{"compound": "CGe₃Sn₄", "space_group": "Amm2", "method": "r²SCAN", "remark": "without LO-TO splitting", "highest zone-center phonon frequency [cm-1]": 478}
{"compound": "Br₂IORb₅", "space_group": "Immm", "method": "r²SCAN+rVV10", "energy above hull [meV/atom]": 14, "cohesive energy [eV/atom]": 2.92, "density [g/cm³]": 3.55, "formation energy with spin-orbit coupling [eV/atom]": -1.646}
{"compound": "Au₂BaSbSn", "space_group": "I4̄m2", "method": "r²SCAN+rVV10", "permittivity at 633 nm (ε1)": -6.2, "permittivity at 633 nm (ε2)": 9.8}
{"compound": "beta-MnNi", "system": "+3% uniaxial deformation along [001]", "method": "PET-OMat-S (machine-learned potential)", "lowest optical phonon at the zone centre (negative if imaginary) [cm⁻¹]": 239.5}
{"compound": "CsFO₃Se", "space_group": "P2₁/c", "method": "r²SCAN", "formation energy [eV/atom]": -1.4}
{"compound": "Cl₄MnZn", "space_group": "P2/m", "method": "HSE06", "sizes of the largest moments within atomic spheres (Mn) [μB]": 4.49}
{"compound": "C₂NZr₆", "space_group": "P3̄1m", "method": "PBEsol", "volume [Å³/atom]": 17}
{"compound": "O₁₂S₃SnZn", "space_group": "R3c", "method": "r²SCAN", "mean electron effective mass [m_e]": 0.55}
{"compound": "C₆H₃F₃", "space_group": "C2/c", "method": "HSE06+BSE", "binding energy of the lowest direct exciton [eV]": 2.916, "energy of the lowest bright exciton [eV]": 3.762, "refractive index at 589 nm with excitons": 1.708}
{"compound": "Cs₂Cu₂S₄U", "space_group": "C2/m", "method": "r²SCAN+rVV10", "electron density of states mass [m_e]": 5.3, "effective density of conduction states at 300 K [per cm³]": 3e+20, "distance to the next conduction band of its spin [eV]": 0.15, "hole mass [m_e]": 1.9, "hole density of states mass [m_e]": 4.9, "effective density of valence states at 300 K [per cm³]": 2.7e+20}
{"compound": "AlCrMgO₄", "space_group": "Imma", "method": "r²SCAN+U", "bulk modulus [GPa]": 193}
{"compound": "CuEuOSe", "space_group": "P4/nmm", "system": "151Eu Mössbauer resonance", "method": "r²SCAN", "isomer shift against EuF3 (Eu) [mm/s]": -1.9}
{"compound": "Al₂PdRu", "space_group": "Fm3̄m", "method": "PBEsol", "lowest optical phonon at the zone centre (negative if imaginary) [cm⁻¹]": 189.7}
{"compound": "AlLa₃O₆", "space_group": "Cmc2₁", "system": "Zr_La defect, on the 8b lattice site at 0.19, 0.39, 0.04", "method": "HSE06", "remark": "further charges may be stable", "transition level above valence band (+1/-1) [eV]": 5.01, "transition level below conduction band (+1/-1) [eV]": 0.79}
{"compound": "BPt₂", "space_group": "P6₃/mmc", "system": "(101̄1)-oriented surface, 4.9-Å-thick slab", "method": "r²SCAN", "surface energy [J/m2]": 1.1}
{"compound": "CuO₈SrW₂", "space_group": "P1̄", "method": "r²SCAN+U", "mean Bader basin volume (Sr) [Å³]": 17.7, "mean Bader basin volume (Cu) [Å³]": 11.2, "mean Bader basin volume (W) [Å³]": 9.1, "mean Bader basin volume (O) [Å³]": 14.5}
{"compound": "La3BiS2", "space_group": "P-3m1", "method": "r²SCAN+rVV10", "shear modulus [GPa]": 39.0, "Young's modulus [GPa]": 99.4, "Poisson ratio": 0.27, "density [g/cm³]": 6.67, "hydrostatic bulk modulus [GPa]": 72.9, "universal anisotropy index": 1.8}
{"compound": "GeN₄SiZn₂", "space_group": "P2₁", "system": "Ge_Zn defect, 2a position, fractional coordinates 0.41, 0.5, 0.88, equilibrated with the crystal's decomposition phases", "method": "r²SCAN with HSE06 band edges", "formation energy with Fermi level at valence band top (charge +2) [eV]": -2.89, "formation energy with Fermi level at valence band top (charge 0) [eV]": 3.71}
{"compound": "CoMn₂O₆", "space_group": "P3̄1m", "method": "r²SCAN+U+rVV10", "mean electron effective mass [m_e]": 1.60}
{"compound": "S₆SrY₅", "space_group": "C2/m", "method": "r²SCAN", "states at the Fermi level [per eV per atom]": 0.40}
{"compound": "RuV₃", "space_group": "Immm", "method": "PBEsol", "remark": "without LO-TO splitting", "highest zone-center phonon frequency [cm-1]": 312}
{"compound": "Li4SiGeS6", "space_group": "Cm", "system": "+3% biaxial strain in the (001) plane", "method": "PBEsol", "volume [Å³/atom]": 20}
{"compound": "Ba3SiS5", "space_group": "I4/mcm", "system": "at 300 K", "method": "r²SCAN+rVV10", "cubic forces at classical thermal displacements percent of harmonic": 19, "four phonon percent of heat carrying phonons scattering": 16, "tunnelling percent of conductivity": 21}
{"compound": "FePd7", "space_group": "Fm-3m", "system": "(111) surface, ending in FePd3 over 4 Pd", "method": "r²SCAN", "work function [eV]": 5.0}
{"compound": "Pd₂Sc₃Y₂", "space_group": "C2/m", "method": "r²SCAN", "net magnetic moment [μB/atom]": 0.3}
{"compound": "Hf₃LiN₄", "space_group": "Pm3̄m", "method": "r²SCAN", "net magnetic moment [μB/atom]": 0.0}
{"compound": "Be₂CuGaTe₄", "space_group": "I4̄", "system": "temperature: 300", "method": "Boltzmann equation in r²SCAN", "mean lattice thermal conductivity at 300 K by the Boltzmann equation in r2SCAN [W/(m K)]": 17.72, "lattice thermal conductivity in its worst direction at 300 K by the Boltzmann equation in r2SCAN [W/(m K)]": 16.95, "ratio of the best direction's lattice thermal conductivity to the worst's at 300 K by the Boltzmann equation in r2SCAN": 1.07, "mean width of the phonons, as a share of their frequency, at 300 K by the Boltzmann equation in r2SCAN [%]": 0.71, "share of the lattice thermal conductivity that is tunnelling between modes at 300 K by the Boltzmann equation in r2SCAN [%]": 0.29}
{"compound": "amorphous GeO2", "system": "interstitial Cl", "method": "HSE06", "remark": "this method missed its lab check; a learned potential made the glass", "standard deviation over sites of the vertical level above valence band (charge 0 to -1) [eV]": 0.19}
{"compound": "HfO₆PtSr₂", "space_group": "C2/m", "system": "(001) plane strained biaxially by +3%, remaining dimensions unchanged", "method": "PBEsol", "lowest optical phonon at the zone centre (negative if imaginary) [cm⁻¹]": 40.31, "mean electronic relative permittivity": 5.778, "long-wavelength refractive index (mean over directions)": 2.404}
{"compound": "scandium monotelluride (ScTe)", "space_group": "P6₃/mmc", "method": "WC", "volume [Å³/atom]": 25, "experiment": "volume 24.71 Å³/atom (293 K, diffraction)"}
{"compound": "CuGeInS₃", "space_group": "Ama2", "system": "cell parameters taken from InCuSnS₃", "method": "HSE06", "remark": "doubtful: the result may have an error that comes from the set-up or the analysis", "computed smallest direct gap [eV]": 1.602}
{"compound": "Al2GeTe4", "space_group": "I-4", "method": "r²SCAN", "powder d [pm/V]": 15.6, "largest d with pump and harmonic polarised alike [pm/V]": 21.3, "Miller ratio [pm/V]": 0.027}